Computed values

AgF6PtRb [P312], O-for-F substitution (OF), x_O = 16.7%
functional: hybrid DFT (HSE06)
remark: doubtful
computed widest gap near the Fermi level: 2.131 eV

zinc blende beryllium sulfide
functional: r²SCAN+rVV10
bulk modulus: 99 GPa
measured: bulk modulus = 105 GPa

Fm-3m VN(100) on I-42m Cu2HgSiTe4(001)
functional: r²SCAN+rVV10 with HSE06 band edges
remark: this method failed a lab check: a barrier's change between two metals on one substrate
electron barrier: 0.19 eV
hole barrier: 0.51 eV

MoTe6Ti2 [C2/m]
functional: hybrid DFT (HSE06)
remark: doubtful
density of states within about 0.2 eV of the Fermi level: 0.233 states/eV per atom

monoclinic Ga2S3 [Cc]
functional: DFT (r2SCAN)
remark: signs depend on the cell's orientation
Pockels coefficient (r33): -5.03 pm/V
Pockels coefficient (r23): 3.03 pm/V
Pockels coefficient (r21): -2.77 pm/V
Pockels coefficient (r62): -2.73 pm/V
Pockels coefficient (r11): 2.55 pm/V
Pockels coefficient (r42): 2.20 pm/V

thortveitite-type indium germanate [C2/m], (111) facet, outermost layer O, subsurface InO
functional: DFT (r2SCAN)
surface energy: 1.12 J/m2

Fm-3m SrSe(100) covered by Fm-3m VN(100)
functional: r²SCAN+rVV10
shortest distance across: 2.88 Å
interface dipole: 0.53 eV

NaCaVO4 [Cmcm]
functional: DFT (r2SCAN)
energy above hull: 92 meV/atom
cohesive energy: 5.51 eV/atom
density: 3.05 g/cm³

mercuric chloride (HgCl2) [Pnma]
functional: revPBE+D3
lattice constant a: 12.633 Å
lattice constant b: 6.019 Å
lattice constant c: 4.339 Å
measured: a = 12.776, b = 5.986, c = 4.333 Å (on the paper's own axes)

AgGa5Se8 [P-42m]
functional: DFT (r2SCAN)
computed least direct gap: 1.14 eV

ordered Mo0.25W0.75O3 [Pm], +1.6% (001) biaxial strain, out-of-plane dimension fixed
functional: PET-MAD-S 1.6 (machine-learned potential)
lowest optical phonon at the zone centre (negative if imaginary): -180.1 cm⁻¹

MgNbIrZn [F-43m]
functional: hybrid DFT (HSE06)
computed least direct gap: 1.64 eV
computed band gap with spin-orbit coupling: 1.24 eV
computed least direct gap with spin-orbit coupling: 1.54 eV

BNi3YZn [P6/mmm]
functional: DFT (r2SCAN)
interband ε2 (3 eV): 11
interband ε2 (5 eV): 6.4

CsO8PtS2 [P-1]
functional: r²SCAN shifted to the HSE06 gap
computed onset above band gap: 0.09 eV
efficiency of an ideal solar cell 0.5 μm thick by direct absorption: 24.8 %

B3Rh2Sc [Cmcm]
functional: DFT (r2SCAN)
states at the Fermi level: 0.27 per eV per atom

diamond cubic silicon
functional: SCC-DFTB (tight binding)
energy relative to the P43212 structure: -246.4 meV/atom